PBEsol+DMFT predicts that modified-fluorite RuO<sub>2</sub> has a γ<sub>el</sub> of 9.126 mJ/(mol K²). In the lab, RuO2 (P42/mnm) shows a Sommerfeld coefficient of 5.13 mJ/(mol K²) (from 1.1 to 10 K, from the heat capacity, on a single crystal).
PBEsol+DMFT gives VPd<sub>3</sub> (Fmmm, orthorhombic) a γ<sub>el</sub> of 16.036 mJ/(mol K²).
r²SCAN+rVV10 gives SiSrAlON glass (20.7 at.% Si, 12.2 at.% Sr, 7.7 at.% Al, 48.2 at.% O and 11.3 at.% N) (remark: a learned potential made the glass) a vibrational entropy (300 K) of 2.02 k_B per atom and a zero-point energy of 89.2 meV/atom.
r²SCAN+rVV10 predicts that TmBi (Fm-3m, cubic) (remark: 4f levels left out) has a ΔE<sub>hull</sub> of 0.0 meV/atom, a N(E<sub>F</sub>) of 0.11 per eV per atom, an unrenormalized Sommerfeld coefficient γ<sub>0</sub> of 0.54 mJ/(mol K²), a crystal density of 10.56 g cm⁻³ and a formation energy per atom including spin-orbit coupling of -1.024 eV per atom.
r2SCAN meta-GGA gives ordered CaZn<sub>2</sub>Ga<sub>0.5</sub>Al<sub>1.5</sub> (P-4m2, tetragonal) a ΔE<sub>hull</sub> of 59 meV/atom, an atomisation energy per atom of 2.67 eV per atom, a N(E<sub>F</sub>) of 0.34 per eV per atom, an unrenormalized Sommerfeld coefficient γ<sub>0</sub> of 4.05 mJ/(mol K²) and a crystal density of 4.28 g cm⁻³.
r2SCAN meta-GGA predicts that Sr<sub>2</sub>NiCu<sub>3</sub>Ge<sub>4</sub> (P-4m2, tetragonal) has a ΔE<sub>hull</sub> of 52 meV/atom, an atomisation energy per atom of 3.93 eV per atom, a N(E<sub>F</sub>) of 0.44 per eV per atom, an unrenormalized Sommerfeld coefficient γ<sub>0</sub> of 10.3 mJ/(mol K²) and a crystal density of 6.54 g cm⁻³.
r²SCAN+rVV10 predicts that BaCaAu2Sb2 (P-3m1) has a ΔE<sub>hull</sub> of 0.0 meV/atom, an atomisation energy per atom of 3.94 eV per atom, a N(E<sub>F</sub>) of 0.04 per eV per atom, an unrenormalized Sommerfeld coefficient γ<sub>0</sub> of 0.48 mJ/(mol K²), a crystal density of 8.18 g cm⁻³ and a formation energy per atom including spin-orbit coupling of -0.995 eV per atom.
PBEsol+DMFT gives Pd<sub>4</sub>TeSe<sub>3</sub>I<sub>8</sub> (Cm, monoclinic) a γ<sub>el</sub> of 3.10 mJ/(mol K²).
PBEsol with the coupling to phonons gives alpha-Ti<sub>3</sub>SiC<sub>2</sub> a Sommerfeld constant γ of 6.48 mJ/(mol K²). As measured, it has a Sommerfeld coefficient of 6.42 mJ/(mol K²) (MAX phase, low-temperature heat capacity).
r²SCAN, harmonic, at constant volume predicts that BaMgO<sub>2</sub> (P3<sub>1</sub>21, trigonal) has a lattice specific heat at 298 K in the harmonic approximation (r2SCAN) of 82.0 J/(mol K).
r2SCAN meta-GGA gives Sc14ZrAl (Amm2) a ΔE<sub>hull</sub> of 72 meV/atom, an atomisation energy per atom of 4.11 eV per atom, a N(E<sub>F</sub>) of 0.97 per eV per atom, an unrenormalized Sommerfeld coefficient γ<sub>0</sub> of 36.6 mJ/(mol K²) and a crystal density of 3.22 g cm⁻³.
r2SCAN meta-GGA predicts that Mg3PdCu (Cmcm) has a ΔE<sub>hull</sub> of 38 meV/atom, an atomisation energy per atom of 2.95 eV per atom, a N(E<sub>F</sub>) of 0.30 per eV per atom, an unrenormalized Sommerfeld coefficient γ<sub>0</sub> of 3.55 mJ/(mol K²) and a crystal density of 4.79 g cm⁻³.
r2SCAN meta-GGA predicts that Ag<sub>8</sub>BSe<sub>6</sub> (Pmn2<sub>1</sub>, orthorhombic) has a ΔE<sub>hull</sub> of 0.0 meV/atom, an atomisation energy per atom of 3.10 eV per atom, a N(E<sub>F</sub>) of 0.55 per eV per atom, an unrenormalized Sommerfeld coefficient γ<sub>0</sub> of 19.7 mJ/(mol K²) and a crystal density of 7.14 g cm⁻³.
r2SCAN meta-GGA predicts that face-centered cubic Hf has a ΔE<sub>hull</sub> of 85 meV/atom, an atomisation energy per atom of 6.28 eV per atom, a N(E<sub>F</sub>) of 1.34 per eV per atom, an unrenormalized Sommerfeld coefficient γ<sub>0</sub> of 3.17 mJ/(mol K²), a crystal density of 13.21 g cm⁻³ and a formation energy per atom including spin-orbit coupling of 0.083 eV per atom. When Hf (P63/mmc) is measured, the cohesive energy is 148.5 kcal/mol, or 6.44 eV per atom (298 K), the Sommerfeld coefficient is 2.16 mJ/(mol K²) (normal state, critically selected value, low-temperature calorimetry) and the density is 13.28 g/cm³ (298 K, from structural data).
r2SCAN meta-GGA gives ScPt3In2 (Cmmm) a ΔE<sub>hull</sub> of 83 meV/atom, an atomisation energy per atom of 5.14 eV per atom, a N(E<sub>F</sub>) of 0.27 per eV per atom, an unrenormalized Sommerfeld coefficient γ<sub>0</sub> of 3.84 mJ/(mol K²), a crystal density of 13.48 g cm⁻³ and a formation energy per atom including spin-orbit coupling of -0.792 eV per atom.
r2SCAN meta-GGA gives Fe<sub>3</sub>RhPd<sub>4</sub> (Pmma, orthorhombic) a ΔE<sub>hull</sub> of 84 meV/atom, an atomisation energy per atom of 4.58 eV per atom, a N(E<sub>F</sub>) of 0.56 per eV per atom, an unrenormalized Sommerfeld coefficient γ<sub>0</sub> of 10.48 mJ/(mol K²) and a crystal density of 10.38 g cm⁻³.